First-principles data

Formula  Symmetry  System  experiment  Theory  Remark  Result
KNa2POS3  Cm  +4.5% biaxial strain in the (001) plane  -  AM05  -  calculated smallest direct gap 3.250 eV
AlNbO4  P21212  -  -  vdW-DF-cx  -  calculated smallest direct gap 2.434 eV
MgCd3Zn2Se6  P3m1  -  -  DFT (LDA)  -  calculated smallest direct gap 0.592 eV
kesterite SnZnCu2S4  -  -  -  DFT (r2SCAN)  -  calculated smallest direct gap 0.475 eV
Sc4Ag4Te7Se  R3m  on the lattice of Sc4In4Te7Se  -  DFT (PBEsol)  -  calculated smallest direct gap 0.263 eV
TiPb4Ba2O8  I4/mmm  -  -  DFT (PBEsol)  -  calculated smallest direct gap 0.552 eV
Zn3HgS4  P-43m  -  -  DFT (LDA)  -  calculated smallest direct gap 1.103 eV
Sn5Se2I6  C2/m  on the lattice of Pb5Se2I6  -  rev-vdW-DF2  -  calculated smallest direct gap 1.348 eV
kesterite SnZnCu2Se4  I-4  at 3 GPa  SnZnCu2Se4 (I-4) at ambient pressure: band gap 1.0 eV (direct)  GW (G0W0 from r2SCAN)  -  calculated smallest direct gap 0.370 eV
InSbF6  C2/m  +2.25% shear strain between [100] and [010]  -  r2SCAN+D3(BJ)-ATM  doubtful: the cells may differ in a second way, such as a distortion that only some of them made, so their differences needn't come from the stated change  calculated smallest direct gap 3.961 eV
AgNaF2  P63/mmc  -  -  vdW-DF  -  calculated smallest direct gap 2.032 eV
CdAg2SiSe3Te  Cm  at 1.5 GPa  -  hybrid DFT (HSE06)  -  calculated smallest direct gap 1.339 eV; hole mass (harmonic mean over directions) 0.789 m_e
LaRa2SbO6  R-3  on the lattice of Ra2LaBiO6  -  SOGGA  -  calculated smallest direct gap 3.355 eV
CdGeTeO6  P312  -  -  hybrid DFT (HSE06)  -  calculated smallest direct gap 4.252 eV; hole mass (harmonic mean over directions) 1.083 m_e
Zn3MgSeTe3  Cm  -  -  DFT (r2SCAN)  -  calculated smallest direct gap 1.519 eV
Ga2In2S3Se  Cm  +3% biaxial strain in the (100) plane  -  HISS  -  calculated smallest direct gap 1.564 eV
YbBiO4  I41/amd  -  -  DD-r2SCANH  4f levels left out  calculated smallest direct gap 2.853 eV
Zn4PbSe3Te2  R3m  on the lattice of CdZn4Se3Te2  -  N12  -  calculated smallest direct gap 0.767 eV
GaInCu2S4  I-4  on the lattice of Cu2InGaSe4  -  MS0  -  calculated smallest direct gap 0.177 eV
AuK5O2Te  P4/mmm  -  -  TASK  -  calculated smallest direct gap 3.119 eV
ZnAsS3  C2/m  +1% biaxial strain in the (001) plane  -  PBEsol+D3(BJ)  -  calculated smallest direct gap 1.370 eV
Mg4SSe3  Pm-3m  at 12 GPa  -  hybrid DFT (HSE06)  -  calculated smallest direct gap 3.063 eV
SiO2  P6322  -  SiO2 (P42/mnm): optical gap 8.75 eV (single crystal, 290 K, optical absorption threshold)  hybrid DFT (HSE06)  -  calculated smallest direct gap 7.349 eV
PbSr3O4  Pm-3m  on the lattice of Sr3CaO4  -  TASK  -  calculated smallest direct gap 2.436 eV
RaAuSeF  P4/nmm  -0.5% biaxial strain in the (110) plane  -  DFT (r2SCAN)  -  calculated smallest direct gap 0.591 eV
Ag4Ge2S4TeSe  Cm  +2% biaxial strain in the (001) plane, other dimensions held  -  AM05  -  calculated smallest direct gap 0.429 eV
WIn6O12  R-3  +3.6% shear strain between [1-100] and [0001]  -  mBJ  -  calculated smallest direct gap 3.989 eV
BaGeAs2O8  C2/m  -3% biaxial strain in the (001) plane  -  DFT (LDA)  -  calculated smallest direct gap 3.220 eV
wolframite-type TaScO4  P2/c  -1.2% uniaxial strain along [010]  -  M06-HF  -  calculated smallest direct gap 12.85 eV
HfRb2I6  R-3  -  -  GW (G0W0 from PBEsol)  -  calculated smallest direct gap 3.877 eV
Ga2In3P4As  I-4m2  at 3 GPa  -  DFT (PBEsol)  -  calculated smallest direct gap 0.768 eV
GeZr2S3Se3  P3m1  +0.75% biaxial strain in the (10-10) plane  -  HISS  -  calculated smallest direct gap 1.667 eV